Calculated properties

Compound	Symmetry	Case	Functional	Remark	Result	observed
perovskite gadolinium orthogallate	-	-	DFT-r2SCAN	-	shear modulus 91 GPa; Young's modulus 235 GPa	-
Cu8Mn5Sb	Cmmm, No. 65	-	r2SCAN+rVV10	-	density 8.03 g/cm³; cohesive energy 3.81 eV/atom; states at Fermi level 0.42 per eV per atom	-
MnCa2S3	P-3m1, No. 164	-	DFT-r2SCAN	-	largest atomic moment 4.45 μB; magnetisation 0.00 T; lead of parallel spins over the best other order -3.5 meV per magnetic atom	-
alpha-sodium metaaluminate	R-3m, No. 166	-	DFT-r2SCAN	-	calculated band gap 5.9 eV	-
YSeI	Pmmn	-	r2SCAN+rVV10	-	mean electron effective mass 1.02 electron masses	-
HgSb2S4	C2/m, No. 12	-	DFT-r2SCAN	without LO-TO splitting	highest zone-center phonon frequency 355 cm⁻¹	-
cesium strontium chloride (CsSrCl3)	Pnma, No. 62	-	DFT-HSE06	-	calculated band gap 6.8 eV	-
Sr2H3I	P-3m1, No. 164	Te incorporated on the I sublattice (TeI), sublattice concentration 1/4	RPBE	-	calculated widest gap near the Fermi level 2.388 eV; calculated gap between filled and empty levels 0.000 eV	-
β-lithium aluminide	-	(001) biaxial strain, ε∥ = +2%, ε⊥ = 0	DFT-PBEsol	-	mean distance to the nearest neighbour 2.773 Å; shortest distance from Al to its first shell of neighbours 2.773 Å; longest distance from Al to its first shell of neighbours 2.773 Å	-
aluminium hydroxide (Al(OH)3)	R3c, No. 161	temperature: 300	PET-OMAD, anharmonic (SCPH) (on a structure that the potential relaxed and DFT didn't)	-	lowest static frequency in the superlattice at 300 K by SCPH in a learned potential 73 cm⁻¹; static frequency of the softest mode that doubles the cell at 300 K by SCPH in a learned potential 116 cm⁻¹; static frequency of the lowest optical mode at Γ, if it's polar, at 300 K by SCPH in a learned potential 73 cm⁻¹; anharmonicity σ at 300 K by SCPH in a learned potential 0.48; vibrational free energy at 300 K by SCPH in a learned potential 168.2 meV per atom; temperature from which it is stable by SCPH in a learned potential 0.0 K	-
Sb2Te3	R-3m	-0.5% biaxial strain in the (0001) plane	CHGNet 0.3.0+D3(BJ) (machine-learned potential)	-	lowest optical phonon at the zone centre (negative if imaginary) 14.18 cm⁻¹	-
CaC2-I	I4/mmm	at 20 GPa	DFT-r2SCAN	-	volume 13 Å³ per atom	CaC2 (P-1) at ambient pressure: volume = 16.32 Å³/atom (diffraction)
Sn2NaAs3	P-3m1, No. 164	-	DFT-r2SCAN	-	density 5.54 g/cm³; energy above competing phases 100 meV/atom; cohesive energy 2.86 eV/atom; states at Fermi level 0.53 per eV per atom	-
Mn2SbAs	Pnma, No. 62	-	DFT-r2SCAN	-	volume 20 Å³ per atom	-
8H-zinc sulphide	-	+1.5% uniaxial deformation along [0001]	DFT-r2SCAN	-	calculated band gap 2.5 eV	unstrained ZnS (8H, P63mc): band gap = 3.83 eV
Ga28In8N36:Ca (10 nm thick)	-	-	HSE06 with charge correction, with the valence edge from PBE+U shifted to HSE06	-	level above the valence edge 0.6113 eV	-
AuScGe	P6_3mc, No. 186	-4.5% (0001) biaxial strain	DFT-PBE	-	energy relative to the unstrained cell 64.70 meV/atom; mean in-plane stress, positive in tension -12.47 GPa	-
FeNb4P	P4/mcc, No. 124	-	DFT-r2SCAN	-	net magnetic moment 0.2 μB per atom	-
InYP2Se6	P2_1, No. 4	-	DFT-r2SCAN	-	net magnetic moment 0.0 μB per atom	-
Cu2SrSi2	I4/mmm, No. 139	-	DFT-r2SCAN	-	resistivity at 300 K of a square wire 8 nm wide in r2SCAN 18.5 μΩ cm	-
Ge2SSe	Pmc2_1, No. 26	two-dimensional structure, 1L	rev-vdW-DF2	-	cleavage energy 0.5 J/m²	-
Lu2SeS2	Immm, No. 71	-	HSEsol	-	volume 25 Å³ per atom	-
Ni2FeOF5	Pca21	-	r2SCAN+U	-	density 4.81 g/cm³; energy above competing phases 7 meV/atom	-
Ga5AsSb4	I-4m2, No. 119	(100)-oriented surface, 4.3-Å-thick slab	DFT-PBE	-	calculated band gap 0.7 eV	bulk GaAs0.2Sb0.8 (alloy, F-43m): band gap = 0.68 eV (polycrystal, 300 K, optical)